With PBEsol, we obtain for Cs₃TlK₄S₄ (Pm) an average volume per atom of 32.9 Å3/atom. With r2SCAN, we obtain for ZrNbNiSi₂ (C2/m) an average volume per atom of 15.1 Å3/atom. Calculations on Ba₆Pt₂Si (P3̄m1) with r2SCAN+rVV10 yield an average volume per atom of 46.9 Å3/atom. With SCAN+rVV10, we obtain for tetragonal MoB an average volume per atom of 10.2 Å3/atom. Experiment gives MoB (I41/amd) a volume of 10.23 Å³/atom (diffraction). Calculations on HfPdAgAl (P4₂/mmc) with MACE-MPA-0 (machine-learned potential) yield an average volume per atom of 17.2 Å3/atom. Calculations on V₁₅Rh (Pm3̄m) with r2SCAN yield an average volume per atom of 13.3 Å3/atom. Calculations on Ga2O3 (Ia-3) with PET-OMat-S (machine-learned potential) yield an average volume per atom of 10.4 Å3/atom. Experimentally, Ga2O3 (C2/m) has a volume of 10.44 Å³/atom (273 K, diffraction). With HSEsol, we obtain for MnCo₂Tl₃ (P4/mmm) (remark: doubtful) an average volume per atom of 19.7 Å3/atom.